Calculated properties

At the DFT-r2SCAN level, La₄PdO₇ [C2/m, No. 12] shows an energy above hull of 6 meV/atom, a cohesive energy of 6.51 eV/atom and a density of 6.92 g/cm³. At the r2SCAN+D3(BJ) level, SnBrI₃ [P2₁, No. 4] (at 4 GPa) (remark: doubtful) shows a lowest optical phonon at the zone centre (negative if imaginary) of 18.47 cm⁻¹. According to DFT-r2SCAN, Y₈Ge₃PS₄ [R3̄m, No. 166] has a mean Bader basin volume (Y) of 15.6 Å³, a mean Bader basin volume (Ge) of 33.1 Å³, a mean Bader basin volume (P) of 31.1 Å³ and a mean Bader basin volume (S) of 29.2 Å³. According to r2SCAN+rVV10, MgCdTe₂ [P3m1, No. 156] (300 K) has a frequency below which heat is carried (50%) of 28 cm-1 and a frequency below which heat is carried (90%) of 62 cm-1. At the DFT-r2SCAN level, Au₃Sn₅Sb [P2/m, No. 10] shows a states at Fermi level with spin-orbit coupling of 0.31 per eV per atom. At the DFT-r2SCAN level, Sr₂Ga₂SiO₇ [P2₁, No. 4] (600 K) shows a frequency below which heat is carried (50%) of 44 cm-1 and a frequency below which heat is carried (90%) of 180 cm-1. At the r2SCAN + spin-orbit coupling level, La₃AgO₆ [P2/m, No. 10] (remark: The undoped crystal's own electrons and holes change the coefficient by 10 μV/K or more up to 10¹⁸ per cm³ at 900 K, and the second set's often at heavier doping and lower temperature too. Those values hang on the gap, and on giving electrons and holes the same relaxation time. r2SCAN usually makes a gap too narrow. HSE06 gives these bands a gap of 2.47 eV) shows a undoped Seebeck coefficient (900 K) of -410 μV/K. At the DFT-r2SCAN level, rock-salt ThGe shows a colour CIELAB (L*) of 70, a colour CIELAB (a*) of 1, a colour CIELAB (b*) of -3 and a colour CIELAB (C*) of 4. At the DFT-HSE06 level, BaCaSnO₄ [Cmc2₁, No. 36] shows a formation energy of -2.42 eV per atom. According to DFT-r2SCAN, Pd₈Bi₂As [C2/m, No. 12] has an electrons per atom (filled shells, Pd 4d) of 9.3, a band centre from the Fermi level (filled shells, Pd 4d) of -2.75 eV, an electrons per atom (filled shells, Bi 6s) of 1.7, a band centre from the Fermi level (filled shells, Bi 6s) of -11.21 eV, an electrons per atom (filled shells, Bi 6p) of 3.1 and a band centre from the Fermi level (filled shells, Bi 6p) of -3.96 eV. At the DFT-HSE06 level, stillwellite-type lead borophosphate shows an onset of strong absorption (10 per μm) of 6.425 eV, a reflectance at 589 nm of 8.395 %, a refractive index at 589 nm of 1.816, an extinction coefficient at 589 nm of 0.000, a refractive index at 193 nm of 2.398 and an extinction coefficient at 193 nm of 0.146. At the DFT-HSE06 level, HgZn₄S₂Se₃ [R3m, No. 160] ((101̄0) biaxial strain, ε_∥ = -2.4%, ε_⊥ = 0) shows a calculated smallest direct gap of 1.969 eV, an energy relative to the unstrained cell of 13.67 meV/atom and a mean in-plane stress, positive in tension of -4.012 GPa. At the r2SCAN+rVV10 level, Rb₂LiPuBr₅ [Cmc2₁, No. 36] shows a magnetisation of 0.24 T and a spin polarisation at Fermi level of 100 %. At the DFT-HSE06 level, Fr₃RbHg₂F₉ [P3̄m1, No. 164] shows a sizes of the largest moments within atomic spheres (Hg) of 0.16 μB and a sizes of the largest moments within atomic spheres (F) of 0.12 μB. According to optB86b-vdW, 2H-molybdenum diselenide [P6₃/mmc, No. 194] has a calculated least direct gap of 1.42 eV. In experiments on MoSe2 (P63/mmc), the smallest direct gap is 1.47 eV (single crystal, optical absorption). At the HSE06 + spin-orbit coupling level, holes in indium oxide [Pnma, No. 62] shows a Seebeck coefficient at 600 K (doping 1e+18 per cm³) of 790 μV/K, a Seebeck coefficient at 600 K (doping 1e+19 per cm³) of 592 μV/K, a Seebeck coefficient at 600 K (doping 1e+20 per cm³) of 395 μV/K and a Seebeck coefficient at 600 K (doping 1e+21 per cm³) of 210 μV/K. At the DFT-r2SCAN level, δ′-niobium nitride (600 K) (remark: metallic, and in good metals electrons carry most of the heat; by r2SCAN, their part is 41 W/(m K) at 300 K; the lattice part leaves out scattering by electrons, so may be too high) shows a lattice thermal conductivity of 60 W/(m K), an isotopically pure lattice thermal conductivity of 60 W/(m K), a lattice thermal conductivity in 100 nm grains of 32 W/(m K), a lattice thermal diffusivity of 17 mm²/s, an isochoric heat capacity of 3.58 MJ/(m³ K) and a heat capacity weighted anharmonic linewidth percent of frequency of 0.74. At the DFT-r2SCAN level, V2Ru5Ge [Pbam] shows an electrons per atom (filled shells, V 3d) of 3.7, a band centre from the Fermi level (filled shells, V 3d) of -2.54 eV, an electrons per atom (filled shells, Ru 4d) of 7.3, a band centre from the Fermi level (filled shells, Ru 4d) of -2.94 eV, an electrons per atom (filled shells, Ge 4s) of 1.3 and a band centre from the Fermi level (filled shells, Ge 4s) of -10.12 eV. According to DFT-r2SCAN, Co₅Ni₃ [Cmmm, No. 65] has a volume of 10.7 Å³ per atom. At the DFT-r2SCAN level, Mg₃Zn₂As₄ [C2/m, No. 12] shows a permittivity at 633 nm (ε1) of 14 and a permittivity at 633 nm (ε2) of 4.2. At the DFT-r2SCAN level, Zr0.58Hf0.3La0.12O1.25N0.46 glass (remark: a learned potential made the glass) shows a static dielectric constant of 24.966. At the r2SCAN+rVV10 level, Ba₆TeS₄ [Cmcm, No. 63] (300 K) shows a frequency below which heat is carried (50%) of 41 cm-1 and a frequency below which heat is carried (90%) of 74 cm-1. At the HSE06 + spin-orbit coupling level, holes in CuZn₂AlSe₄ [I4̄2m, No. 121] shows a Seebeck coefficient at 600 K (doping 1e+18 per cm³) of 632 μV/K, a Seebeck coefficient at 600 K (doping 1e+19 per cm³) of 435 μV/K, a Seebeck coefficient at 600 K (doping 1e+20 per cm³) of 253 μV/K and a Seebeck coefficient at 600 K (doping 1e+21 per cm³) of 117 μV/K. According to DFT-r2SCAN, WP2 [Immm] has a density of 9.070 g/cm³, a mean distance to the nearest neighbour of 2.400 Å, a lattice constant a of 3.271 Å, a lattice constant b of 4.586 Å, a lattice constant c of 12.00 Å and a mean distance from the W site to its 8 nearest neighbours of 2.528 Å. Experimentally, WP2 (phase not stated) has a density of 9.17 g/cm³ (X-ray). At the DFT-r2SCAN level, GaF3 [Im-3] shows a formation energy of -2.89 eV per atom. Measurements on GaF3 (R-3c) find a formation enthalpy of -1163 kJ/mol (298 K). According to DFT-PBEsol, MgCuPdAu [Pmmm] has a density of states within about 0.2 eV of the Fermi level of 0.206 states/eV per atom, a mean Fermi velocity of 8.006 10⁵ m/s, a shear modulus (Hill average) of 58.71 GPa, a Young's modulus (Hill average) of 154.4 GPa, a Drude plasma energy (mean over directions) of 5.485 eV and a resistivity times mean free path, ρλ (mean over directions) of 16.28 10⁻¹⁶ Ω m². According to r2SCAN+U, SrCoF₄ [I4/mcm, No. 140] has a nearest neighbours (Co–F) of 1.97 Å and a nearest neighbours (Sr–F) of 2.48 Å. At the DFT-r2SCAN level, Cs₂Li₂GeO₄ [P1̄, No. 2] shows an electron Frohlich coupling of 3.11, an electron polaron binding of 118 meV, an electron polaron mass of 0.82 m_e, a hole Frohlich coupling of 10.6 and a mean longitudinal polar phonon of 36 meV. At the DFT-r2SCAN level, Pd₁₄CuSn [Amm2, No. 38] shows a mean Bader basin volume (Pd) of 15.3 Å³, a mean Bader basin volume (Cu) of 11.6 Å³ and a mean Bader basin volume (Sn) of 14.8 Å³. At the MACE-MPA-0 (machine-learned potential) level, SrNiGaGe₂ [I4mm, No. 107] shows a bulk modulus of 68 GPa. At the the Boltzmann equation for a metal (on r2SCAN's electron-phonon coupling, with PBEsol's spin-orbit correction) level, AcPtAl₃ [I4mm, No. 107] shows a mean free path of electrons at 300 K in r2SCAN, with any correction for spin-orbit coupling of 6.8 nm, a phonon-limited resistivity at 300 K in r2SCAN, with any correction for spin-orbit coupling of 25.99 μΩ cm, a resistivity at 300 K of a square wire 8 nm wide in r2SCAN, with any correction for spin-orbit coupling of 40.8 μΩ cm, a Drude lifetime of the electrons at 300 K in r2SCAN, with any correction for spin-orbit coupling of 9.9 fs, a ratio of the highest to the lowest resistivity by direction of 1.48 and a phonon-limited resistivity at 300 K along the best direction of 23.18 μΩ cm. According to r2SCAN with HSE06's shift, Ge-Se-Sb glass (33 at.% Se and 28 at.% Sb, balance Ge) (remark: a learned potential made the glass) has a refractive index at 1550 nm of 4.349.